Calculated properties

compound; symmetry; theory; spin magnetic moment μ_S on the nickel atom [Bohr magnetons]; measured
monoclinic NiPS3; C2/m, no. 12; MS2; 1.45; ordered moment = 1.05 μB (monoclinic layered honeycomb, for Ni, quoted from earlier experiment)
millerite (NiS); -; r²SCAN+D4; 0.29; NiS (NiAs type, P63/mmc): ordered moment = 1.7 μB (for Ni, low-temperature phase, approximate)